Computed values

| compound | space group | system | method | remark | calculated band gap [eV] | observed |
|---|---|---|---|---|---|---|
| NiAs-type IrSn | - | +1.5% (11-20) biaxial strain, out-of-plane dimension fixed | HSE | - | 0.00 | - |
| CoCrF$_5$ | Immm, orthorhombic | - | HSE | - | 4.93 | - |
| CoTe$_6$O$_{13}$ | P-1, triclinic | - | r2SCAN+U | - | 3.21 | - |
| AlPO$_4$ | C2, monoclinic | - | HSE | - | 7.43 | AlPO4 (phase not stated): optical gap 8.1 eV |
| Mo$_x$W$_{1-x}$Se$_2$ (x = 0.5) | P6$_3$/mmc, hexagonal | chemically disordered alloy | HSE | - | 1.44 | Mo0.5W0.5Se2 (monolayer, P63/mmc): optical gap 1.57 eV (monolayer, 300 K, photoluminescence) |
| HfP$_2$Se$_6$ | Fdd2, orthorhombic | - | HSE | - | 2.57 | - |
| Cu$_4$Mg$_3$MoO$_8$ | R-3m, rhombohedral | - | HSE | - | 1.13 | - |
| MnCo$_5$Ga$_2$ | I4/mmm, tetragonal | - | HISS | - | 0.00 | - |
| MgCd$_2$S$_2$Te(11-20) surface | P3m1, trigonal | 4.2 Å thick layer | HISS+SOC | - | 3.60 | - |
| CsSrCu2Cl6 | P-1 | - | r2SCAN+U+rVV10 | - | 0.06 | - |
| BaCa$_2$MgO | P4/mmm, tetragonal | lattice fixed to that of BaSr$_2$MgO | HSE | - | 0.00 | - |
| Tl$_3$HoSc$_2$Te$_6$ | C2/m, monoclinic | - | HSE | 4f levels left out | 0.67 | - |
| Mg$_2$Sc$_6$N(111) surface | Fm-3m, cubic | 15.7 Å thick layer | HSE | - | 0.00 | - |
| Cr$_2$NiPt$_9$ | P4/mmm, tetragonal | - | r²SCAN | - | 0.00 | - |
| K$_2$AgAl$_3$F$_{12}$ | R-3m, rhombohedral | - | HSE | - | 5.70 | - |
| Sc$_3$GaO$_6$ | R-3, rhombohedral | - | G0W0 with spin-orbit coupling | - | 7.10 | - |
| Mg$_{14}$CoAlO$_{16}$ | Pmmm, orthorhombic | - | r2SCAN+U | - | 1.73 | - |
| Ca$_4$MgF$_{10}$ | I4/m, tetragonal | - | HSE | - | 9.14 | - |
| Ba$_2$PtGe | Amm2, orthorhombic | - | HSE | - | 0.00 | - |
| Cu(NH$_3$)$_5$F$_2$·NH$_3$ | P2$_1$, monoclinic | - | HSE | - | 4.09 | - |
| Na$_2$AgBi | Cmcm, orthorhombic | - | HSE | - | 0.82 | - |
| ordered InP$_{0.75}$As$_{0.25}$ | P3m1, trigonal | - | M06 | - | 1.28 | - |
| Co$_2$Rh$_3$Pt$_2$ | C2/m, monoclinic | - | GGA-PBEsol | - | 0.00 | - |
| CaNiMoO(PO$_4$)$_2$ | Pnma, orthorhombic | - | HSE | - | 2.10 | - |